{"compound": "IrCdLiH6", "space_group": "F-43m, No. 216", "method": "HSE06", "lowest optical phonon at the zone centre (negative if imaginary) [cm⁻¹]": -241.6}
{"compound": "Ag4Sc", "space_group": "I4/m, No. 87", "system": "pair of Ag_Sc and Sc_Ag antisite defects, charge: 0", "method": "r2SCAN", "energy to exchange two nearby atoms [eV]": 1.34}
{"compound": "SrAu2S4O16", "space_group": "Fddd, No. 70", "method": "r2SCAN", "hole mass (along b) [m_e]": 3.2, "hole mass (along a) [m_e]": 5.8, "hole mass (along c) [m_e]": 33}
{"compound": "NbHf2LuO8", "space_group": "I-4, No. 82", "method": "TPSSh", "computed smallest direct gap [eV]": 4.568}
{"compound": "trogtalite (cobalt diselenide)", "system": "double counting: fixed, bands: r2scan, kelvin: 600", "expt.": "CoSe2 (Pa-3): band gap 0 eV (a metal, no gap)", "method": "r2SCAN+DMFT at 600 K with a fixed double counting, paramagnetic", "paramagnet's gap by DMFT [eV]": 0.0, "paramagnet's largest lasting local moment along one axis by DMFT [μB]": 0.57, "largest instantaneous local moment along one axis by DMFT [μB]": 1.44}
{"compound": "Pd6AuCu", "space_group": "P4/mmm", "system": "+2.4% uniaxial strain along [001], other dimensions held", "method": "HSE06", "computed band gap [eV]": 0.00}
{"compound": "Y4FeRuCo2", "space_group": "Pm", "system": "+1.5% biaxial strain in the (010) plane", "method": "PBEsol", "lattice constant a [Å]": 5.511, "lattice constant b [Å]": 3.833, "lattice constant c [Å]": 8.096, "density [g/cm³]": 6.387, "mean distance to the nearest neighbour [Å]": 2.564, "shortest distance from Fe to its first shell of neighbours [Å]": 2.190}
{"compound": "P63/mmc Ru(10-10) on P63mc AlN(10-10), fit 2", "method": "r2SCAN+rVV10", "shortest distance across [Å]": 2.02, "interface dipole [eV]": 0.587}